Sc4PdGa3 in Pmm2 by r²SCAN (remark: metallic, and in good metals electrons carry most of the heat) → Pugh's ratio B/G 1.96, compressional wave velocity 5.29 km/s, transverse acoustic velocity 2.92 km/s, average speed of sound 3.25 km/s, characteristic Debye temperature Θ 361 K, minimal lattice thermal conductivity (k_min) 0.86 W/m-K
La2Ni3OsSi4 in P-4m2 by r²SCAN → formation energy per atom -0.8 eV/atom
Rb2Th2S5 in Cmce, 600 K by r²SCAN+rVV10 → 3rd-order/2nd-order force ratio in percent for thermal displacements with classical statistics 24, Γ_4ph as a percentage of Γ_total for heat-carrying phonons 10, Wigner coherence term as a percentage of total κ_L 23
bulk Janus 3R-molybdenum sulfide selenide, electrons in the conduction band by r²SCAN+SOC (remark: The undoped crystal's own electrons and holes change the coefficient by 10 μV/K or more up to 10¹⁸ per cm³ at 900 K, and the second set's often at heavier doping and lower temperature too. Those values hang on the gap, and on giving electrons and holes the same relaxation time. r2SCAN usually makes a gap too narrow. HSE06 gives these bands a gap of 1.34 eV) → S at carrier concentration 1e+18 cm⁻³ and T = 600 K -728 μV/K, S at carrier concentration 1e+19 cm⁻³ and T = 600 K -530 μV/K, S at carrier concentration 1e+20 cm⁻³ and T = 600 K -335 μV/K, S at carrier concentration 1e+21 cm⁻³ and T = 600 K -156 μV/K
moissanite-6H (silicon carbide), carbon vacancy, Wyckoff position 2b at (1/3, 2/3, 0.04), growth conditions that minimize the defect formation energy by r²SCAN with HSE06 band edges → formation energy with the Fermi level at midgap 3.65 eV
Ta2Se(001) on a gallium antimonide (110) substrate by r²SCAN+rVV10 → shortest interfacial contact distance 3.60 Å, interface dipole potential -0.263 eV
C10H9Cl2NO3 in P-1 by r²SCAN+rVV10 → m_h* along a 3.7 m_0
LaIr in R-3m by HSE06 (remark: doubtful) → ⟨v_F⟩ 2.967 10⁵ m/s
MgWRh6 in P4/mmm by r²SCAN → D(E_F) 0.81 per eV per atom
Pb3SiGe4 in R3m by r²SCAN → min. optical phonon freq. at Γ (imag. as negative) 15.79 cm-1
Mn3Al2Ge3O12 in Ia-3d by r²SCAN+U → formation energy per atom -2.4 eV/atom
BiAlBr6 in P-1 by r²SCAN+rVV10 shifted to the HSE06 gap → principal refractive index at 589 nm (axis inclined 41° to c) 2.11, refractive index at 589 nm in a direction 48° from the b axis 2.14, n(589 nm) at 33° from the a axis 2.16
Ba2Zn3Ga in Fmmm by r²SCAN → ρλ along the worst axis 23.7 ×10⁻¹⁶ Ω m²
TiMoVCrC2 in P4mm by HSE06 → computed band gap 0.0 eV
K2Ba3Nb2Re2O13 in Cmcm, transition: Néel by HSE06 fit to orders → Curie-Weiss temperature from HSE06 energy mapping -846 K
tetragonal germanium dioxide (110) on a gallium selenide (0001) (P6_3/mmc) substrate by r²SCAN+rVV10 → work of separation 0.30 J m-2, shortest interfacial contact distance 3.11 Å, interface dipole potential 0.34 eV
Ag3Al2O4 in R-3m by r²SCAN → theoretical density 7.15 g/cm³, energy relative to competing phases 29 meV atom⁻¹, E_coh per atom 4.93 eV/atom, DOS(E_F) 0.04 per eV per atom
BiAs2S4 in P1, electrons by HSE06+SOC → S at carrier concentration 1e+18 cm⁻³ and T = 300 K -534 μV/K, S at carrier concentration 1e+19 cm⁻³ and T = 300 K -337 μV/K, S at carrier concentration 1e+20 cm⁻³ and T = 300 K -153 μV/K, S at carrier concentration 1e+21 cm⁻³ and T = 300 K -48 μV/K
Ca3(SeO4)(TeO3)2 in P2_1 by r²SCAN → b-axis hole effective mass 3.5 m_0, effective mass of holes at 5° to the ab-plane normal 9.5 m_0, hole effective mass m_h* at 5° from [100] 30 m_0
YBi2O4F in P4/mmm by r²SCAN+SOC → intrinsic carrier concentration n_i at T = 900 K 5.8e+15 cm⁻³
TiFeCo3Au in R3m by TM (remark: doubtful) → average DOS within approximately ±0.4 eV of the Fermi level 0.923 states/eV per atom, spin polarization around the Fermi energy -50.94 %, highest spin moment of any atom 2.510 μ_B
CoAuCu4 in Pmmm by PET-OMat-S (machine-learned potential) → min. optical phonon freq. at Γ (imag. as negative) 65.19 cm-1
BaNiAl6 in P4/mmm by r²SCAN → reflectance trough wavelength 660 nm, reflectance R(λ_dip) 47 %
Sr3PBr3 in Pm-3m by r²SCAN+D3(BJ)-ATM → average volume per atom 34 Å3/atom
BaSrPuO6 in P312 by r²SCAN → mean Bader effective charge Q_B of Ba 1.69 e, mean Bader effective charge Q_B of Sr 1.62 e, mean Bader effective charge Q_B of Pu 2.81 e, mean Bader effective charge Q_B of O -1.02 e
zirconium disilicide/silicon(001) stack, with Cl segregation by r²SCAN with HSE06 band edges (remark: this method failed its lab check) → n-type barrier height 0.34 eV, p-type barrier height 0.78 eV
chalcopyrite zinc tin antimonide, antisite antimony on the zinc sublattice, in the growth regime where the defect forms most readily by r²SCAN+rVV10 with HSE06 band edges (remark: further charges may be stable) → E_f(q = +2, E_F = E_VBM) 1.36 eV
MgFeB4 in Cmmm by r²SCAN → formation energy per atom -0.2 eV/atom
Cs4CdBi2Cl12 in R-3m by r²SCAN → unit-cell parameter a 7.627 Å, lattice constant c 37.40 Å, theoretical density 3.933 g/cm³, mean nearest-neighbour distance 2.847 Å; vs experimental value: a = 7.588, c = 37.24 Å (298 K, powder XRD)
NiSi on β-Ga2O3(010) by r²SCAN → interfacial energy σ 0.31 J m-2
La6CoRuSn2 in I4/mmm by r²SCAN → electron occupation of the 5d subshell per lanthanum atom 2.1, normalized first moment of the occupied La 5d projected density of states about E_F -2.06 eV, electron occupation of the 4f subshell per lanthanum atom 0.2, normalized first moment of the occupied La 4f projected density of states about E_F -1.70 eV, electron occupation of the 3d subshell per cobalt atom 7.9, normalized first moment of the occupied Co 3d projected density of states about E_F -2.40 eV
Sr2Pt3Zn4In in C222 by r²SCAN → average DOS within approximately ±0.4 eV of the Fermi level 0.380 states/eV per atom